Simulation summary

r2SCAN+SOC gives the (112̄0) YCuSi surface (P6̄m2, no. 187) (4.1 Å film) a density of states within about 0.2 eV of the Fermi level of 0.432 states/eV per atom. rSCAN gives Hf₄ON (Cmmm, no. 65) (on the lattice of Hf4CN) a density of states within about 0.2 eV of the Fermi level of 0.379 states/eV per atom. r²SCAN predicts that HfTa₃CN₃ (Pm3̄m, no. 221) has a density of states within about 0.2 eV of the Fermi level of 0.387 states/eV per atom. r²SCAN gives C15 NbCr2 (Fd-3m) a density of states within about 0.2 eV of the Fermi level of 1.002 states/eV per atom. PBEsol predicts that ordered ZnPbAs₁.₅P₀.₅ (C2, no. 5) has a density of states within about 0.2 eV of the Fermi level of 0.050 states/eV per atom. SCAN gives cubic TaC (+2.25% shear strain between [001] and [110]) a density of states within about 0.2 eV of the Fermi level of 0.299 states/eV per atom, a mean Fermi velocity of 9.917 10⁵ m/s, a Drude plasma energy (mean over directions) of 8.520 eV, a resistivity times mean free path, ρλ (mean over directions) of 6.904 10⁻¹⁶ Ω m², an energy relative to the unstrained cell of 3.459 meV/atom and a shear stress of 4.489 GPa. Measurements on unstrained TaC (Fm-3m) find a plasma energy of 7.9 eV (fit to optical phase data). mBEEF predicts that BaZn₂AlGe (Imm2, no. 44) has a density of states within about 0.2 eV of the Fermi level of 0.269 states/eV per atom. r²SCAN predicts that beta-WP₂ (+3.6% shear strain between [100] and [001]) has a density of states within about 0.2 eV of the Fermi level of 0.168 states/eV per atom, an energy relative to the unstrained cell of 9.846 meV/atom and a shear stress of 5.891 GPa. OFR2 predicts that Co₄CuIn₃ (P4/mmm, no. 123) has a density of states within about 0.2 eV of the Fermi level of 0.986 states/eV per atom, a spin polarisation near the Fermi level of -44.76 % and a largest spin moment on one atom of 1.368 μB. MS-PBEl predicts that the (101̄0) MgRh₃In₂ surface (P3̄m1, no. 164) (15.5 Å film) has a density of states within about 0.2 eV of the Fermi level of 0.398 states/eV per atom. MS0 predicts that BaLa₂Zn₂ (Cmmm, no. 65) has a density of states within about 0.2 eV of the Fermi level of 1.327 states/eV per atom. LDA predicts that Sc2GeS (P3m1) has a density of states within about 0.2 eV of the Fermi level of 0.649 states/eV per atom. vdW-DF2 gives Mn₃Co (I4/mmm, no. 139) a density of states within about 0.2 eV of the Fermi level of 1.443 states/eV per atom. PBEsol gives MgHg₂MnTe₄ (P4̄m2, no. 115) (remark: not the ground state) a density of states within about 0.2 eV of the Fermi level of 0.036 states/eV per atom, a spin polarisation near the Fermi level of 79.52 %, a shear modulus (Hill average) of 12.34 GPa, a Young's modulus (Hill average) of 33.65 GPa, an elastic constant C11 of 62.75 GPa and an elastic constant C12 of 26.77 GPa. rSCAN gives Pd₇PbP₂ (I4/mmm, no. 139) (+2.4% biaxial strain in the (001) plane, other dimensions held) (remark: doubtful) a density of states within about 0.2 eV of the Fermi level of 0.470 states/eV per atom. LDA (VWN) gives TaNb₂CN₂ (P3̄m1, no. 164) a density of states within about 0.2 eV of the Fermi level of 0.437 states/eV per atom. r2SCAN+rVV10 predicts that TaNiCo₄ (F4̄3m, no. 216) has a density of states within about 0.2 eV of the Fermi level of 1.182 states/eV per atom, a spin polarisation near the Fermi level of -59.72 % and a largest spin moment on one atom of 1.729 μB. PBEsol gives Ni₂Ir (P6̄m2, no. 187) a density of states within about 0.2 eV of the Fermi level of 1.888 states/eV per atom, a spin polarisation near the Fermi level of -16.94 %, a shear modulus (Hill average) of 99.95 GPa, a Young's modulus (Hill average) of 266.7 GPa, an elastic constant C11 of 444.3 GPa and an elastic constant C12 of 213.7 GPa. SCC-DFTB (tight binding) predicts that Ag (+0.75% biaxial strain in the (110) plane) has a density of states within about 0.2 eV of the Fermi level of 0.339 states/eV per atom, a mean Fermi velocity of 11.66 10⁵ m/s, an energy relative to the unstrained cell of 0.685 meV/atom and a mean in-plane stress, positive in tension of 0.817 GPa. GFN1-xTB (tight binding) gives Si₂CGe (P3m1, no. 156) (+2.4% biaxial strain in the (0001) plane) a density of states within about 0.2 eV of the Fermi level of 0.058 states/eV per atom, an energy relative to the unstrained cell of 12.46 meV/atom and a mean in-plane stress, positive in tension of 4.858 GPa. PBEsol predicts that the (311) Cu3Au-type MnPt₃ surface (3.5 Å film) has a density of states within about 0.2 eV of the Fermi level of 1.119 states/eV per atom, a spin polarisation near the Fermi level of 19.31 % and a largest spin moment on one atom of 4.069 μB. PBEsol predicts that the (100) WTi₂VO₈ surface (Cmmm, no. 65) (9.8 Å film) (remark: not the ground state) has a density of states within about 0.2 eV of the Fermi level of 0.322 states/eV per atom, a spin polarisation near the Fermi level of 49.18 % and a largest spin moment on one atom of 1.561 μB. LDA gives L10 AuCu (P4/mmm, no. 123) (-4.5% biaxial strain in the (100) plane, other dimensions held) a density of states within about 0.2 eV of the Fermi level of 0.277 states/eV per atom and a mean Fermi velocity of 11.29 10⁵ m/s. PBEsol gives TiTaAlC (P6₃mc, no. 186) a density of states within about 0.2 eV of the Fermi level of 0.336 states/eV per atom.